Simulation summary

1. alpha-LaS2 (space group P21/c): r²SCAN + SOC (remark: The undoped crystal's own electrons and holes change the coefficient by 10 μV/K or more up to 10¹⁸ per cm³ at 900 K, and the second set's often at heavier doping and lower temperature too. Those values hang on the gap, and on giving electrons and holes the same relaxation time. r2SCAN usually makes a gap too narrow. HSE06 gives these bands a gap of 1.33 eV) S_undoped(600 K) -56 μV/K, S_undoped(900 K) -31 μV/K
2. InP/ZnSTe (Te fraction 0.75) heterojunction, (110) orientation, at the in-plane lattice constant of InP: HSE06 + SOC barrier height for holes going from the first layer to the second layer -0.222 eV, theoretical band gap of the first layer 1.384 eV, theoretical band gap of the second layer 1.804 eV
3. Hf₂Pt₂Se₁₀Zr (space group Cm, #8): PET-MAD-S 1.6+D3(BJ) (machine-learned potential) formation energy per atom -1.09 eV per atom
4. Tl2MgSn2S6 (space group C2/m): r²SCAN+rVV10 shifted to the HSE06 gap refractive index nb at 589 nm 2.84, refractive index for 589 nm light polarised at an angle of 4° to the a-axis 2.92, refractive index at 589 nm for light polarized nearly perpendicular to the ab plane 3.40
5. Pt₃Sc₂Si₂ (space group Pbam, #55): r2SCAN reflectance (λ = 450 nm) 46 %, reflectance (λ = 550 nm) 51 %, reflectance (λ = 633 nm) 52 %, reflectance (λ = 650 nm) 51 %
6. BrCuH₆N₂ (space group C2/c, #15): r²SCAN+rVV10 atomic volume 10.9 Å3/atom [measured: volume 11.30 Å³/atom (100 K, diffraction)]
7. Sc3GaS6 (space group Cmc21): r2SCAN rigidity modulus 36.3 GPa, Young's modulus E 94.0 GPa, Poisson ratio (ν) 0.30, theoretical density 3.31 g/cm³, bulk modulus 75.6 GPa, universal anisotropy index A^U 0.86
8. MoSe₁₆W₇ (space group P-6m2, #187), v_{Se} center, 6n site at (0.5, 0.5, 0.37), growth conditions most favorable to the defect: r²SCAN+rVV10 with HSE06 band edges formation energy (charge 0, Fermi level at VBM) 2.12 eV, formation energy (charge -1, Fermi level at VBM) 3.13 eV, formation energy (charge -2, Fermi level at VBM) 4.85 eV